Calculated properties

Q: What does r²SCAN+rVV10 give for cubic Ar(111)/cubic SiC$_{2}$N$_{4}$(111)?
A: The shortest interatomic distance across the interface is 3.29 Å.

As measured, Pd3V (I4/mmm) has a volume of 14.34 Å³/atom (diffraction).
Task: estimate the PET-OMat-S (machine-learned potential) result for L12 Pd$_{3}$V (remark: not the ground state).
Answer: mean atomic volume 14.8 A^3/atom

Q: What does HSE06 + SOC give for electron carriers in ditin trisulfide (Sn$_{2}$S$_{3}$) (P2$_{1}$/m)?
A: The maximum S²σ/τ at room temperature for abs(S) ≥ 100 μV/K is 11 ×10¹⁰ W/(m K² s).

Task: estimate the r2SCAN result for BiSeO$_{3}$Cl (P2$_{1}$2$_{1}$2$_{1}$).
Answer: E above hull 0.0 meV atom⁻¹, energy of cohesion 3.54 eV/atom, volumetric mass density 5.45 g/cc and formation enthalpy with spin-orbit coupling -1.012 eV/atom

Q: What does r²SCAN+rVV10 give for cubic ThN(100)/orthorhombic LaBO$_{3}$(101) (remark: this method failed a lab check: work of separation)?
A: The interface separation energy is 1.21 J/m2.

Task: estimate the r²SCAN+rVV10 result for ScP$_{2}$S$_{6}$ (R3).
Answer: mean onsite force constant of the scandium atoms 129 N/m, mean onsite force constant of the phosphorus atoms 299 N/m and mean onsite force constant of the sulfur atoms 142 N/m

Task: estimate the r2SCAN result for Sr2CuSn3 (Fmmm).
Answer: elastic tensor component C$_{11}$ 109 GPa, elastic tensor component C$_{12}$ 14.2 GPa, elastic tensor component C$_{13}$ 42.8 GPa, elastic tensor component C$_{22}$ 64.1 GPa, elastic tensor component C$_{23}$ 12.4 GPa and elastic tensor component C$_{33}$ 116 GPa

Q: What does r²SCAN+rVV10 with HSE06 band edges give for a cubic CoCr$_{2}$O$_{4}$(111)/hexagonal MoSe$_{2}$(0001) stack?
A: The band offset VBM(CoCr$_{2}$O$_{4}$) − VBM(MoSe$_{2}$) is -0.86 eV and the band offset CBM(CoCr$_{2}$O$_{4}$) − CBM(MoSe$_{2}$) is 1.59 eV.

Q: What does HSE06 + SOC give for electrons in BiInS2 (R-3m)?
A: The maximum PF/τ at 600 K is 0.29 ×10¹⁰ W/(m K² s) and the maximum PF/τ at 900 K is 0.72 ×10¹⁰ W/(m K² s).

Task: estimate the HSE06 result for IrZr$_{2}$CaO$_{8}$ (Cmmm).
Answer: calculated smallest direct gap 1.73 eV

Q: What does r2SCAN give for Hf$_{2}$CTe (R3m)?
A: The EFG V$_{zz}$ (C) is -0.18 ×10²¹ V/m², the η$_{Q}$(C) is 0.00, the EFG V$_{zz}$ (Te) is 13.0 ×10²¹ V/m² and the η$_{Q}$(Te) is 0.00.

Task: estimate the r²SCAN + SOC result for electron carriers in tin(II) sulfate (SnSO$_{4}$) (P$\bar{1}$).
Answer: maximum PF/τ at room temperature 7.7 ×10¹⁰ W/(m K² s), maximum PF/τ at 600 K 24 ×10¹⁰ W/(m K² s) and maximum PF/τ at 900 K 41 ×10¹⁰ W/(m K² s)

Q: What does MACE-MPA-0 (machine-learned potential) give for In$_{2}$AgAuCo (P3m1)?
A: The bulk modulus B is 77 GPa.

Task: estimate the r2SCAN result for Ba2B2O5 (P21/c).
Answer: √⟨u_a²⟩ of Ba at 298 K 0.094 Å, rms displacement u$_{rms}$ of Ba along [010] at T = 298 K 0.100 Å, u$_{rms}$ of Ba along c at 298 K 0.106 Å, √⟨u_a²⟩ of B at 298 K 0.101 Å, rms displacement u$_{rms}$ of B along [010] at T = 298 K 0.091 Å and u$_{rms}$ of B along c at 298 K 0.101 Å

Task: estimate the r²SCAN+rVV10 shifted to the HSE06 gap result for monoclinic TlAgPu2Cl8 (#10).
Answer: refractive index at 589 nm at 42° to the c axis 1.77, refractive index along the b axis at 589 nm 1.85 and refractive index at 589 nm in a direction 46° from the a axis 1.87

Q: What does r²SCAN shifted to the HSE06 gap + SOC give for Pa$_{2}$Ac$_{3}$N$_{5}$S$_{2}$ (I4/mmm)?
A: The calculated onset–gap separation (E$_{onset}$ − E$_{gap}$) is 1.41 eV, the direct optical absorption onset E$_{onset}$ at 10 μm⁻¹ is 3.95 eV, the direct contribution to the absorption coefficient at 589 nm is 0.063 per μm and the limiting efficiency of a 0.5-micrometre-thick solar cell based on the direct absorption spectrum is 5.8 %.